formula  symmetry  case  theory  remark  result  experiment
GaSr3Zn2  P4/mmm, tetragonal  -  DFT-r2SCAN  -  bulk modulus 30 GPa  -
Au2Nb  P6/mmm, hexagonal  -  DFT-r2SCAN  -  n(Nb 4d) per atom summed over filled states 4.4; Nb 4d-band center vs. E_F (occupied states) -2.53 eV; n(Au 5d) per atom summed over filled states 9.6; Au 5d-band center vs. E_F (occupied states) -5.40 eV  -
CuKS2TeZr  Cmcm, orthorhombic  -  r2SCAN+rVV10  -  percentage of solar radiation absorbed by an opaque slab 70 %; visible light transmission (VLT) through a 10 nm film 48 %; spectral width of the indefinite-permittivity range 0.00 eV; average imaginary part of the interband relative permittivity (800–2500 nm) 1.3  -
GdN4NbSi  Ama2, orthorhombic  -  r2SCAN+rVV10  -  calculated density 6.21 g/cm^3; energy relative to competing phases 216 meV/atom; cohesive energy (E_coh) 6.30 eV per atom  -
F8Sn2W  C2/m, monoclinic  -  r2SCAN+U+rVV10  -  ⟨μ_spin(W)⟩ including induced moments 2 Bohr magnetons  -
Ga4S7Sn  Pc, monoclinic  using the r²SCAN-relaxed structure  G0W0@r2SCAN  -  theoretical direct band gap 3.95 eV  band gap 3.1 eV
Al2CuGe2Mn3  P-4m2, tetragonal  -  DFT-r2SCAN  -  total magnetic moment per atom 0.4 μ_B/atom  -
La5Bi4As  I4/mmm  -  DFT-HSE06  -  theoretical band gap with SOC 0.00 eV  -
HgO6Ta2  Imm2, orthorhombic  -  DFT-r2SCAN  -  conduction-band effective mass 0.58 m₀  -
Mg4P6N12Se  I-43m  holes  r2SCAN+SOC  The holes are so heavy that they may hop rather than move in bands, which the calculation assumes  Seebeck coefficient at 600 K and a carrier concentration of 1e+18 cm⁻³ 861 μV/K; Seebeck coefficient at 600 K and a carrier concentration of 1e+19 cm⁻³ 663 μV/K; Seebeck coefficient at 600 K and a carrier concentration of 1e+20 cm⁻³ 464 μV/K; Seebeck coefficient at 600 K and a carrier concentration of 1e+21 cm⁻³ 266 μV/K  -
Ti4C2SbSe  P-6m2  -  DFT-r2SCAN  -  density of states at the Fermi energy including spin-orbit interaction 0.45 per eV per atom  -
AuBa2Pt  Amm2, orthorhombic  -  DFT-r2SCAN  -  resistivity × MFP, worst axis 25.1 ×10⁻¹⁶ Ω m²  -